At the TM level, In<sub>2</sub>Al<sub>2</sub>CoFe<sub>3</sub> in P4mm (2 + 2 superlattice) (remark: doubtful: it includes the strain energy of another functional's geometry) shows a formation energy of -0.1 eV per atom.

At the LDA level, Zr<sub>3</sub>O in P-31c (remark: doubtful: it includes the strain energy of another functional's geometry) shows a formation energy of -1.6 eV per atom.

At the r2SCAN level, AlGaZnGeN<sub>4</sub> in I-4 shows a formation energy of -0.7 eV per atom.

According to vdW-DF2, CdTe in P6422 has a formation energy of -0.4 eV per atom. Experimentally, CdTe (F-43m) has a formation enthalpy of -100.4 kJ/mol, or -0.5203 eV/atom (experimental value from handbooks).

At the r2SCAN level, PrPmO2S in P3m1 shows a formation energy of -3.4 eV per atom.

According to r2SCAN+U, a disordered solid solution of VGaO<sub>3</sub> in C2/c has a formation energy of -2.3 eV per atom.

According to r2SCAN+rVV10, InPdIrSc in I-4m2 has a formation energy of -0.8 eV per atom.

At the r2SCAN+rVV10 level, Ti<sub>2</sub>CsOTe<sub>2</sub> in P4/mmm shows a formation energy of -1.7 eV per atom.